Task: estimate the DFT-r2SCAN result for Li₄YGe₂ [#136].
Answer: volume per atom 17.6 Å3/atom

Q: What does r2SCAN+U give for Ra₂UO₄ [#55]?
A: The formation energy relative to the convex hull is 6 meV atom⁻¹ and the density is 9.02 g/cm³.

Q: What does r2SCAN+rVV10 give for glassy Si₀.₆₁Y₀.₃₉O₁.₁₁₉N₀.₄₅₇ (remark: a learned potential made the glass)?
A: The electronic dielectric constant εel is 3.51 and the total static dielectric constant is 11.7.

Task: estimate the DFT-HSE06 result for high-temperature clinopyroxene LiCrSi₂O₆.
Answer: magnitude of the largest Cr magnetic moment within atomic spheres 2.42 μ_B
Measurements on LiCrSi2O6 (P21/c) find an ordered moment of 2.06 μB (for Cr, by neutron diffraction).

Task: estimate the r2SCAN+rVV10 result for TiMo₂Se₂S₄ [#156].
Answer: Im ε_inter at ħω = 3 eV 14 and Im ε_inter at ħω = 5 eV 11

Q: What does DFT-r2SCAN give for Ba3CdNb2O9 [P-3m1]?
A: The m*_DOS (electrons) is 1.6 mₑ, the effective density of states for electrons at T = 300 K is 5.3e+19 cm⁻³, the energy difference between the first and second conduction bands is 0.12 eV, the mh* is 1.4 mₑ, the valence band DOS mass is 6.3 mₑ and the valence band effective density of states Nv at 300 K is 3.9e+20 cm⁻³.

Q: What does DFT-r2SCAN give for HfZrPt [Pnma]?
A: The E_f is -0.84 eV/atom.

Task: estimate the WC result for BaCaZn₂Ag₂ [#164].
Answer: theoretical bandgap energy 0.00 eV

Q: What does DFT-r2SCAN give for CaSc₂Zn₃ [#123]?
A: The reflectance at 450 nm is 47 %, the reflectance at 550 nm is 46 %, the reflectance at 633 nm is 47 % and the reflectance at 650 nm is 49 %.

Q: What does HSE06+D3(BJ) give for Tl2Ga2S3Te [P3m1]?
A: The E_f is -0.38 eV/atom.

Q: What does DFT-r2SCAN give for Hf₄NbN₄ [#87] (at 20 GPa)?
A: The unit cell dimension a is 6.883 Å, the length of lattice vector c is 4.434 Å, the density is 13.64 g/cm³, the average distance from each atom to its closest neighbor is 2.166 Å, the d_min(Hf–first shell) is 2.162 Å and the maximum first-shell bond length around hafnium is 2.217 Å.

Task: estimate the r2SCAN+rVV10 result for NH₄ScF₄ [#62].
Answer: F 2p electron count per atom (filled states) 5.6 and F 2p-band center vs. VBM (occupied states) -1.13 eV